{"formula": "PdRhRuNb", "sg": "Pmmm", "xc": "r²SCAN", "principal component of the electric field gradient at the niobium site [×10²¹ V/m²]": -0.85, "asymmetry parameter η of the Nb EFG tensor": 0.63, "absolute value of the nuclear quadrupole coupling constant of niobium [MHz]": 6.60, "Nb NQR frequency ν_NQR (highest line) [MHz]": 1.06, "principal component of the electric field gradient at the ruthenium site [×10²¹ V/m²]": -4.13, "asymmetry parameter η of the Ru EFG tensor": 0.44}
{"formula": "InFeAg2O4", "sg": "P-3m1", "xc": "r2SCAN+U and HSE06", "frequency of the most intense IR-active phonon [cm⁻¹]": 276, "intensity of the strongest IR band [km/mol]": 2009, "total infrared intensity [km/mol]": 4983, "wavenumber of the highest-lying longitudinal polar phonon [cm⁻¹]": 666}
{"formula": "ReTeS", "sg": "F-43m", "xc": "r²SCAN", "electron density-of-states effective mass [m_e]": 0.81, "effective density of states in the conduction band at 300 K [cm^-3]": 1.8e+19, "energy separation to the next conduction band [eV]": 0.23, "valence-band hole effective mass [m_e]": 0.41, "hole DOS effective mass [m_e]": 0.83, "valence-band effective DOS at 300 K [cm^-3]": 1.9e+19}
{"formula": "C10H14F3NO3S", "sg": "P21", "xc": "r2SCAN+rVV10", "nearest-neighbour bond length d(H–N) [Å]": 1.03, "nearest-neighbour bond length d(C–H) [Å]": 1.08, "nearest-neighbour bond length d(C–O) [Å]": 1.21, "d_NN(C–C) [Å]": 1.33, "nearest-neighbour bond length d(C–F) [Å]": 1.35, "nearest-neighbour bond length d(O–S) [Å]": 1.50}
{"formula": "AlCeBO5", "sg": "P21/c", "xc": "r²SCAN", "density ρ [g/cc]": 4.73, "cohesive energy of the solid [eV per atom]": 6.68}
{"formula": "Ca8Rh", "sg": "Fm-3m", "xc": "r²SCAN", "saturation magnetization [T]": 0.039, "degree of spin polarisation at the Fermi energy [%]": 16}
{"formula": "In2GaF5", "sg": "C2/c", "case": "Zn on Ga's site", "xc": "r2SCAN+rVV10 with HSE06 band edges", "remark": "further charges may be stable", "ZPL of the conduction-band-to-defect transition (initial charge state 0) [eV]": 1.87, "relaxation energy E_rel (electron capture, initial charge 0) [eV]": 1.14, "mean phonon energy ħω for electron capture at q = 0 [meV]": 32, "HR factor S, lower limit (e⁻ capture, charge state 0)": 35.1, "classical ΔE_b for nonradiative electron capture at charge 0 [eV]": 0.12, "PL band maximum ħω_max for radiative capture of a CBM electron in charge state 0 [eV]": 0.74}
{"formula": "Al8Cu4Ba", "sg": "I4/mmm", "xc": "r²SCAN", "D(E_F) [per eV per atom]": 0.23}
{"formula": "SrCa3Ge2", "sg": "Pmc21", "case": "Ge vacancy, site 2a at 0 0.36 0.76, in the growth that favours it most", "xc": "r2SCAN with HSE06 band edges", "remark": "further charges may be stable", "charge-state +4 formation energy (E_F at the VB maximum) [eV]": 0.54, "charge-state +3 formation energy (E_F at the VB maximum) [eV]": -0.02, "charge-state +2 formation energy (E_F at the VB maximum) [eV]": -0.29, "charge-state +1 formation energy (E_F at the VB maximum) [eV]": 0.20, "charge-state 0 formation energy (E_F at the VB maximum) [eV]": 1.00}
{"formula": "HgPbK2Br6", "sg": "R3", "xc": "r2SCAN+rVV10", "3p orbital population per K atom (occupied states)": 6.0, "mean energy of the filled potassium 3p states measured from the valence band edge [eV]": -12.56, "6s orbital population per Pb atom (occupied states)": 2.0, "mean energy of the filled lead 6s states measured from the valence band edge [eV]": -6.65, "6p orbital population per Pb atom (occupied states)": 1.4, "5d orbital population per Hg atom (occupied states)": 10}
{"formula": "WTaTe4", "sg": "Cm", "xc": "r2SCAN+rVV10", "D(E_F) [per eV per atom]": 0.38}
{"formula": "VRb2Br5", "sg": "I4mm", "xc": "PET-OMat-S (machine-learned potential)", "lowest optical phonon frequency at Γ (imaginary shown as negative) [cm⁻¹]": -40.91}
{"formula": "La5MgGa4", "sg": "P4/mmm", "xc": "r²SCAN", "reflectance at a wavelength of 450 nm [%]": 61, "reflectance at a wavelength of 550 nm [%]": 62, "reflectance at a wavelength of 633 nm [%]": 59, "reflectance at a wavelength of 650 nm [%]": 60}
{"formula": "InSb", "sg": "R-3m", "xc": "r2SCAN+rVV10", "formation energy from the elements [eV per atom]": -0.13, "lab value": "InSb (F-43m): formation enthalpy = -30.5 kJ/mol"}
{"formula": "BaRu2P2", "sg": "I4/mmm", "xc": "r²SCAN", "ρ (I ∥ a) at 300 K [micro-ohm cm]": 18, "c-axis resistivity at 300 K [micro-ohm cm]": 30}
{"formula": "Ag5Pd2Sr4", "sg": "P2/m", "xc": "r²SCAN", "d_NN(Pd–Pd) [Å]": 2.67, "nearest-neighbour bond length d(Pd–Ag) [Å]": 2.73, "d_NN(Ag–Ag) [Å]": 2.88, "nearest-neighbour bond length d(Sr–Pd) [Å]": 3.09, "nearest-neighbour bond length d(Sr–Ag) [Å]": 3.22}
{"formula": "MoHf2C3", "sg": "P-3m1", "xc": "r²SCAN", "average interband dielectric loss factor ε″ over the 800–2500 nm band": 35}
{"formula": "V5C2", "sg": "C2/m", "xc": "r²SCAN", "density ρ [g/cc]": 5.85, "energy relative to competing phases [meV per atom]": 53, "cohesive energy of the solid [eV per atom]": 5.93, "density of states at the Fermi energy [per eV per atom]": 0.52}
{"formula": "CrSrF4", "sg": "I4/mcm", "xc": "r2SCAN+U", "principal component of the electric field gradient at the strontium site [×10²¹ V/m²]": 2.95, "asymmetry parameter η of the Sr EFG tensor": 0.00, "absolute value of the nuclear quadrupole coupling constant of strontium [MHz]": 21.8, "Sr NQR frequency ν_NQR (highest line) [MHz]": 3.63, "principal component of the electric field gradient at the chromium site [×10²¹ V/m²]": 0.90, "asymmetry parameter η of the Cr EFG tensor": 0.69}
{"formula": "MnGeAs2", "sg": "I-42d", "xc": "B3LYP", "Mn spin moment [μB]": 4.27}
{"formula": "Pt4La2B", "sg": "P21/m", "xc": "r²SCAN", "optical dielectric constant (real part, 633 nm)": 0.49, "dielectric loss factor ε″ at 633 nm wavelength": 15}
{"formula": "V2LaSr5O7N3", "sg": "P21", "case": "(101)-oriented surface", "xc": "r²SCAN", "remark": "on (101), next to La, N and Sr", "H2 dissociated-state energy with the fragments next to each other (r2SCAN meta-GGA) [eV]": -0.92}
{"formula": "Sn3BaGe", "sg": "Cm", "xc": "r²SCAN", "CIE L*": 82, "a* value": 1, "CIELAB b*": 1, "CIELAB chroma C*": 2}
{"formula": "PdRbCsBr4", "sg": "Pmmm", "xc": "r2SCAN+rVV10", "mean Bader atomic volume of cesium [Å³]": 37.5, "mean Bader atomic volume of rubidium [Å³]": 28.1, "mean Bader atomic volume of palladium [Å³]": 24.9, "mean Bader atomic volume of bromine [Å³]": 38.5}